1. LiGaO2 [I41/amd]: DFT-PBEsol computed band gap E$_{g}$ 3.3 eV [measured: LiGaO2 (Pna21): band gap = 5.6 eV (powder, optical band gap)]